DFT results

Calculations on F on O's site in dolomite CaMg(CO3)2 [R-3] with r2SCAN with HSE06 band edges yield a (+1/0) defect level above the top of the valence band of 3.84 eV, a (+1/0) defect level below the bottom of the conduction band of 3.37 eV, a (0/−1) defect level above the top of the valence band of 4.33 eV and a (0/−1) defect level below the bottom of the conduction band of 2.88 eV.

Calculations on hexagonal Zn(0001) on a trigonal BaMg2As2(0001) substrate with r2SCAN+rVV10 yield a closest atomic contact across the interface of 2.63 Å and an interface dipole (ID) of 0.913 eV.

With r2SCAN, we obtain for WB2 [Pmmn] an average volume of tungsten atoms by Bader partitioning of 12.9 Å3 and an average volume of boron atoms by Bader partitioning of 7.9 Å3.

Calculations on Cu2CdSnTe4 [I-42m] with PBEsol yield a lowest Γ-point phonon frequency excluding acoustic modes (imaginary reported as negative) of 41.67 1/cm.

With r2SCAN, we obtain for Ba2ScO3F [P4/nmm] an average electron effective mass of 0.63 m₀.

Calculations on Pd5Zn2Sb [Fmm2] with r2SCAN yield an electronic density of states N(E_F) with SO coupling of 0.35 per eV per atom.

With r2SCAN, we obtain for Pd2InAl [P4/mmm] a real dielectric function ε_1(633 nm) of -2.0 and a dielectric loss factor ε″ at 633 nm wavelength of 7.8.

Calculations on NbCo2B4 [Immm] with r2SCAN yield a lightness (L*) of 78, a CIE a* of 0.00, a b* coordinate in CIELAB colour space of 4 and a CIELAB chroma C* of 4.

With optB88-vdW, we obtain for the ordered Si0.5Sn0.5(100) surface [C2] (13.2 Å film, hydrogen-capped) a VBM depth below vacuum of 4.8 eV.

Calculations on tetragonal MoO2 with r2SCAN+U (remark: One compound that might be among its lowest competing phases, Mo4O11 (from the Materials Project, space group Pna2_1, with 60 atoms in its primitive cell), went uncalculated, so the energy above the hull may be too low) yield a hull distance of 0.0 meV atom⁻¹.

Calculations on GeAs4Se8 [F-43m] with r2SCAN + SOC (remark: The undoped crystal's own electrons and holes change the coefficient by 10 μV/K or more up to 10¹⁸ per cm³ at 600 K and up to 10¹⁹ at 900 K, and the second set's often at heavier doping and lower temperature too. Those values, of which some even have their sign reversed, hang on the gap, and on giving electrons and holes the same relaxation time. r2SCAN usually makes a gap too narrow. HSE06 gives these bands a gap of 0.85 eV) yield an intrinsic Seebeck coefficient at 300 K with DOS scattering of -862 μV K⁻¹, an intrinsic Seebeck coefficient at 600 K with DOS scattering of -455 μV K⁻¹ and an intrinsic Seebeck coefficient at 900 K with DOS scattering of -312 μV K⁻¹.

With HSE06+BSE, we obtain for LaTaO4 [Cmc21] (+2% uniaxial strain along [010]) (remark: doubtful) an E_B of the lowest-lying direct exciton of 0.434 eV and a refractive index at λ = 589 nm from the Bethe–Salpeter equation of 2.238.

Calculations on SrInF5 [P-1] with PBEsol (remark: doubtful) yield a hole effective mass (harmonic mean over directions) of 1.428 m₀.

With G₀W₀@HSE06, we obtain for Ge2TcO6 [P-31m] (start: HSE06) a HSE06+G0W0 band gap of 3.25 eV, a smallest same-spin direct gap from G0W0 on top of HSE06 of 3.25 eV, an exchange splitting of the conduction band minimum from G0W0 on top of HSE06 of 0.00 eV and a valence band edge spin splitting (HSE06+G0W0) of 0.00 eV.

With r2SCAN, we obtain for CoMnFeCrN4 [Pc] a calculated energy band gap of 0.0 eV.

Calculations on AlGaAs (6.25% Al)/AlGaAs (18.75% Al) grown on GaAs(001) with HSE06 + SOC yield a CBO (Al0.1875Ga0.8125As − Al0.0625Ga0.9375As) of 0.0870 eV, a VBO (Al0.0625Ga0.9375As − Al0.1875Ga0.8125As) of 0.0735 eV, a calculated band gap E_g of Al0.0625Ga0.9375As of 1.37 eV and a calculated band gap E_g of Al0.1875Ga0.8125As of 1.53 eV.

Calculations on the Sr2Mn3(HPO4)2(PO4)2(100) surface [P21/c] (outermost layer O, subsurface Sr, from the bulk band edges) with HSE06 yield an E_vac − E_CBM of 1.0 eV.

Calculations on orthorhombic KNbO3 (at 7.5 GPa) with PBEsol yield a calculated energy band gap of 1.8 eV.

With r2SCAN, we obtain for Li3MnNp3Se8 [R-3m] an E_f of -1.5 eV atom⁻¹.

Calculations on TaMn2 [Fd-3m] with r2SCAN yield a Mn-projected spin moment magnitude from a calculation with spin-orbit coupling of 2.26 Bohr magnetons.

With HISS, we obtain for RhNi2Zn3 [P4/mmm] a lowest Γ-point phonon frequency excluding acoustic modes (imaginary reported as negative) of 116.4 1/cm.

Calculations on Fr2LiYBr6 [Fm-3m] with r2SCAN+rVV10 yield an average volume of francium atoms by Bader partitioning of 42.1 Å3, an average volume of lithium atoms by Bader partitioning of 4.0 Å3, an average volume of yttrium atoms by Bader partitioning of 14.5 Å3 and an average volume of bromine atoms by Bader partitioning of 38.7 Å3.

With r2SCAN+rVV10 shifted to the HSE06 gap, we obtain for C13H14Co [Pc] a calculated blueshift of the absorption onset from the bandgap of 1.08 eV, a photon energy hν at the 10 per micron onset of direct absorption of 3.49 eV, a direct absorption coefficient at 589 nm of 0.00 per μm and a photovoltaic efficiency limit of a 0.5 μm film from direct optical transitions of 2.1 %.

With r2SCAN+rVV10 shifted to the HSE06 gap, we obtain for MgTe2 [Pnnm] a n (E ∥ a, λ = 589 nm) of 4.09, a real part of the refractive index for E ∥ b at 589 nm of 3.48 and a refractive index along the c axis at 589 nm of 2.78.

Calculations on Zr2NbNi2 [Immm] with optPBE-vdW yield a calculated energy band gap of 0.0 eV.

With SevenNet-0 (machine-learned potential), we obtain for In2Ga3As2Bi3 [Imm2] (remark: without LO-TO splitting) a highest phonon wavenumber at q = 0 (without LO–TO splitting) of 196 1/cm.

With LDA, we obtain for InGa2AlP4 [I-4] a volume of 21 A^3/atom.

With r2SCAN+rVV10, we obtain for RbKIn2Cl8 [I-4] a hull distance of 29 meV atom⁻¹, a cohesive energy of 3.21 eV atom⁻¹ and a volumetric mass density of 2.93 g cm⁻³.

Calculations on CdGeO3 [R-3c] (at 10 GPa) with PBEsol yield a volume change of -4.438 %.

Calculations on AgSeS2O8 [C2/m] with r2SCAN+rVV10 yield a n(O 2p) per atom summed over filled states of 4.8 and a DOS-weighted average of E − E_VBM over occupied O 2p states of -4.05 eV.

Calculations on Li_Zn in ordered Mg0.5Zn0.5O [Pmc21] with r2SCAN with HSE06 band edges (remark: further charges may be stable) yield a (0/−1) defect level above the top of the valence band of 1.21 eV and a (0/−1) defect level below the bottom of the conduction band of 2.65 eV.

With r2SCAN, we obtain for Ti13Nb3 [Amm2] an electronic density of states at the Fermi level N(E_F) of 1.20 per eV per atom.